Calculated properties

Formula & Symmetry & Case & Functional & Sommerfeld constant [mJ/(mol K²)] & experiment \\
\hline
TiTe3 & P4/mmm & +2% biaxial strain in the (110) plane, other dimensions held & PBEsol+DMFT & 85.36 & - \\
VRh$_{2}$ & Fmmm, no. 69 & - & PBEsol+DMFT & 10.380 & - \\
RuCrP$_{2}$ & Pmc2$_{1}$, no. 26 & (010) slab, 12.2 Å thick film & PBEsol+DMFT & 15.184 & - \\
Ni3Pd3AgBi & Amm2 & - & PBEsol+DMFT & 50.048 & - \\
NiTe & R-3m & +2% uniaxial strain along [1-100] & PBEsol+DMFT & 3.996 & - \\
MoS2 & R-3m & - & PBEsol+DMFT & 2.898 & - \\
Mn$_{2}$Fe$_{2}$Co$_{3}$ & Imm2, no. 44 & - & PBEsol+DMFT & 55.216 & - \\
NiSi$_{2}$P$_{3}$ & Cm, no. 8 & ordered variant in Cm & PBEsol+DMFT & 5.400 & - \\
CaPdSn$_{2}$ & Cmcm, no. 63 & - & PBEsol+DMFT & 2.856 & - \\
NiSe2 & R-3m & on the lattice of NiS2 & PBEsol+DMFT & 4.980 & unstrained NiSe2 (Pa-3): Sommerfeld coefficient = 8.49 mJ/(mol K²) (by heat capacity) \\
HfMoGe$_{2}$ & R$\bar{3}$m, no. 166 & - & PBEsol+DMFT & 6.412 & - \\
Ti$_{6}$Al$_{2}$C & Fm$\bar{3}$m, no. 225 & (111) slab, 4.7 Å thick film & PBEsol+DMFT & 55.161 & - \\
CoCuAl$_{5}$ & R3m, no. 160 & - & PBEsol+DMFT & 11.424 & - \\
NbPdGa & P$\bar{6}$m2, no. 187 & - & PBEsol+DMFT & 6.435 & - \\
WCo$_{4}$ & I4/m, no. 87 & - & PBEsol+DMFT & 43.080 & - \\
Co$_{4}$ZnAl$_{3}$ & P4/mmm, no. 123 & - & PBEsol+DMFT & 7.680 & - \\
Nb4Rh4BiSb3 & P-43m & - & PBEsol+DMFT & 59.99 & - \\
AlNb$_{2}$C$_{2}$ & Immm, no. 71 & - & PBEsol+DMFT & 5.645 & - \\
IrRhZnGa & F$\bar{4}$3m, no. 216 & - & PBEsol+DMFT & 2.508 & - \\
HfTi$_{3}$CN$_{3}$ & Pm$\bar{3}$m, no. 221 & - & PBEsol+DMFT & 7.488 & - \\
NiPbO3 & R3c & - & PBEsol+DMFT & 12.415 & - \\
Mg$_{2}$Co$_{2}$Si & P4/mbm, no. 127 & - & PBEsol+DMFT & 14.115 & - \\
TaMo & Cmmm & - & PBEsol+DMFT & 3.398 & - \\
Ti2AlC & R3m & - & PBEsol+DMFT & 3.276 & Ti2AlC (MAX phase, P63/mmc): Sommerfeld coefficient = 4.6 mJ/(mol K²) (low-temperature heat capacity) \\
chi-WCo$_{3}$ & - & - & PBEsol+DMFT & 17.804 & - \\
Cr$_{4}$Al$_{3}$ & I4/mmm, no. 139 & under biaxial strain of +0.8% in the (001) plane & PBEsol+DMFT & 32.823 & - \\
WNbS2Se2 & P-6m2 & - & PBEsol+DMFT & 8.238 & - \\
WFe$_{2}$Ni & P4/mmm, no. 123 & at 2.5 GPa & PBEsol+DMFT & 21.216 & - \\
Ta$_{3}$Co$_{4}$Ag & P3m1, no. 156 & - & PBEsol+DMFT & 72.440 & - \\
RuGe & P6$_{3}$/mmc, no. 194 & optimized from the NiAs prototype & PBEsol+DMFT & 4.446 & - \\
La$_{2}$Co$_{2}$RhNi & C2/m, no. 12 & - & PBEsol+DMFT & 27.438 & - \\
TaRuCoAl$_{9}$ & R3, no. 146 & - & PBEsol+DMFT & 53.18 & - \\